How well do first-principles methods describe K2U3O8(IO3)4 (P-1)?

### Volume
| source | value | notes |
|---|---|---|
| r2SCAN | 16.75 Å³/atom | calculated |
| measured | 16.28 Å³/atom | 293 K, diffraction |